DFT results

When KBC4O8 [Cmcm, #63] is calculated with DFT-r2SCAN, the ratio of bulk modulus to shear modulus is 1.86, the longitudinal wave speed cL is 3.79 km/s, the shear-wave speed cs is 2.12 km/s, the average sound velocity is 2.36 km/s, the Debye temperature is 297 K and the minimum lattice thermal conductivity is 0.80 W m-1 K-1.
We ran DFT-r2SCAN on magnesium iridium oxide (MgIrO4) [Pnc2, #30] and found that its ratio of bulk modulus to shear modulus is 1.83, its longitudinal wave speed cL is 6.21 km/s, its shear-wave speed cs is 3.50 km/s, its average sound velocity is 3.89 km/s, its Debye temperature is 526 K and its minimum lattice thermal conductivity is 1.5 W m-1 K-1.
When lanthanum copper cobalt oxide (LaCu3Co4O12) [Im-3, #204] is calculated with r2SCAN+U, the ratio of bulk modulus to shear modulus is 1.80, the longitudinal wave speed cL is 7.79 km/s, the shear-wave speed cs is 4.40 km/s, the average sound velocity is 4.89 km/s, the Debye temperature is 696 K and the minimum lattice thermal conductivity is 2.1 W m-1 K-1.
When KCdAsO4 [R-3, #148] is calculated with DFT-r2SCAN, the ratio of bulk modulus to shear modulus is 2.69, the longitudinal wave speed cL is 4.69 km/s, the shear-wave speed cs is 2.34 km/s, the average sound velocity is 2.62 km/s, the Debye temperature is 303 K and the minimum lattice thermal conductivity is 0.79 W m-1 K-1.
We ran DFT-r2SCAN on intermetallic Fe2Ni6Ga [C2/m, #12] (remark: metallic, and in good metals electrons carry most of the heat) and found that its ratio of bulk modulus to shear modulus is 2.36, its longitudinal wave speed cL is 5.88 km/s, its shear-wave speed cs is 3.06 km/s, its average sound velocity is 3.42 km/s, its Debye temperature is 457 K and its minimum lattice thermal conductivity is 1.3 W m-1 K-1.
We ran DFT-r2SCAN on scandium gallium silicide (ScGaSi) [C2/m, #12] (remark: metallic, and in good metals electrons carry most of the heat) and found that its ratio of bulk modulus to shear modulus is 1.64, its longitudinal wave speed cL is 6.14 km/s, its shear-wave speed cs is 3.56 km/s, its average sound velocity is 3.95 km/s, its Debye temperature is 458 K and its minimum lattice thermal conductivity is 1.1 W m-1 K-1.
When lithium niobate-type MgTiO3 is calculated with DFT-r2SCAN, the ratio of bulk modulus to shear modulus is 1.96, the longitudinal wave speed cL is 8.68 km/s, the shear-wave speed cs is 4.79 km/s, the average sound velocity is 5.33 km/s, the Debye temperature is 732 K and the minimum lattice thermal conductivity is 2.2 W m-1 K-1. In experiments on MgTiO3 (R-3), the Debye temperature is 687 K (from elastic constants, from the density and sound velocities measured by Liebermann). In experiments on MgTiO3 (ilmenite structure, R-3), the longitudinal speed of sound is 8.38 km/s (polycrystal) and the transverse speed of sound is 4.49 km/s (polycrystal).
When Mn6O11F [Amm2, #38] is calculated with r2SCAN+U (remark: metallic, and in good metals electrons carry most of the heat), the ratio of bulk modulus to shear modulus is 2.10, the longitudinal wave speed cL is 8.45 km/s, the shear-wave speed cs is 4.56 km/s, the average sound velocity is 5.09 km/s, the Debye temperature is 715 K and the minimum lattice thermal conductivity is 2.2 W m-1 K-1.
We ran DFT-r2SCAN on bismuth titanium niobium oxide (BiTiNbO6) [P-31c, #163] and found that its ratio of bulk modulus to shear modulus is 2.17, its longitudinal wave speed cL is 6.23 km/s, its shear-wave speed cs is 3.33 km/s, its average sound velocity is 3.72 km/s, its Debye temperature is 471 K and its minimum lattice thermal conductivity is 1.3 W m-1 K-1.
We ran DFT-r2SCAN on CaYPd4Sn2 [P-6m2] (remark: metallic, and in good metals electrons carry most of the heat) and found that its ratio of bulk modulus to shear modulus is 2.29, its longitudinal wave speed cL is 4.21 km/s, its shear-wave speed cs is 2.21 km/s, its average sound velocity is 2.47 km/s, its Debye temperature is 269 K and its minimum lattice thermal conductivity is 0.64 W m-1 K-1.
We ran DFT-r2SCAN on ordered Ga0.5Al1.5O3 [P-1, #2] and found that its ratio of bulk modulus to shear modulus is 1.91, its longitudinal wave speed cL is 8.90 km/s, its shear-wave speed cs is 4.94 km/s, its average sound velocity is 5.50 km/s, its Debye temperature is 771 K and its minimum lattice thermal conductivity is 2.3 W m-1 K-1.
We ran DFT-r2SCAN on calcium tungsten boride (CaWB3) [P2_1/m, #11] (remark: metallic, and in good metals electrons carry most of the heat) and found that its ratio of bulk modulus to shear modulus is 1.28, its longitudinal wave speed cL is 7.22 km/s, its shear-wave speed cs is 4.47 km/s, its average sound velocity is 4.93 km/s, its Debye temperature is 652 K and its minimum lattice thermal conductivity is 1.8 W m-1 K-1.